First-principles data

With r2SCAN+D3, we obtain for Ta3N5 (Cmcm) a heat of formation of -1.29 eV per atom. As measured, it has a formation enthalpy of -1.101 eV/atom (powder, high-temperature oxide melt drop solution calorimetry).
Calculations on tetragonal SrAu2O4 (#88) with GW (G₀W₀@r2SCAN) yield a computed energy gap of 3.32 eV.
Calculations on Te-for-N substitution at the Pt/GaN interface, Pt(311) on GaN(10-10) (2.02×10¹⁴ cm⁻²) with DFT-r2SCAN (remark: a lone dopant may differ; an idealized interface; this method failed its lab check on Si and Ge) yield a ΔE (substituting for N in bulk GaN, relative to the main interface site) of 5.25 eV, an E(N site, 6th atomic layer of GaN) − E(main interface site) of 4.78 eV, a relative energy ΔE at the substitutional N site in the third atomic layer of GaN (main interface site taken as zero) of 2.71 eV, an energy of the N-site substitutional defect in the first atomic layer on the GaN side, relative to the primary interface site of 0.58 eV and a ΔE(X_N, interface) vs. main interface site of 0.00 eV.
With r2SCAN+rVV10, we obtain for the Hf3Al3C5 (0001) (P63/mmc)/Au (111) (Fm-3m) interface an interface separation energy of 3.10 J/m2, a d_min (film–substrate) of 2.45 Å and a work function difference (film minus the substrate) of -2.35 eV.
With r2SCAN shifted to the HSE06 gap, we obtain for orthorhombic Na2LiGaAs2 (#64) a computed onset energy in excess of the band gap Eg of 0.12 eV, a direct optical absorption onset E_onset at 10 μm⁻¹ of 2.37 eV, a direct-transition absorption coefficient α(589 nm) of 4.9 per μm and a η_max of an ideal 0.5 μm thick solar cell (direct transitions only) of 27.4 %.
With DFT-r2SCAN, we obtain for monoclinic Li4PtIrO6 (#5) an energy above the ground-state hull of 28 meV per atom, a cohesive energy per atom of 4.51 eV per atom, a ρ_calc of 7.65 g/cm^3, a ΔHf (incl. SOC) of -1.521 eV per atom and a cohesive energy with SOC of 4.43 eV per atom.
Calculations on tetragonal Na6AuBr8 (#139) with r2SCAN+rVV10 yield an Au spin moment magnitude (with SOC) of 0.40 μ_B.
With r2SCAN+rVV10, we obtain for the Cu2O (111) (Pn-3m)/Si (111) (Fd-3m) interface an interface separation energy of 2.60 J/m2, a d_min (film–substrate) of 1.67 Å and a dipole potential step across the interface of -0.0885 eV.
With r2SCAN+D3(BJ), we obtain for monoclinic C6H2Cl2O4 (#14) a volume per atom of 12.1 A^3/atom. As measured, it has a volume of 12.31 Å³/atom (100 K, diffraction).
Calculations on an atomically thin sheet of orthorhombic Pd2Se3 (#63) (1L nanosheet) with r2SCAN+D3(BJ) yield a cleaving energy of 0.38 J/m2.
Calculations on hexagonal AcIr3Ge2 (#191) with DFT-r2SCAN yield an imaginary part of the dielectric constant due to interband transitions at 3 eV of 9.4 and an imaginary part of the dielectric constant due to interband transitions at 5 eV of 7.6.
Calculations on monoclinic Na4CuAuP2 (#12) with DFT-r2SCAN yield a computed lowest direct energy gap with spin–orbit effects of 0.75 eV.